First ionization energy
- Cf: 6.28 eV
- Es: 6.37 eV
- No: 6.63 eV
- Lr: 4.96 eV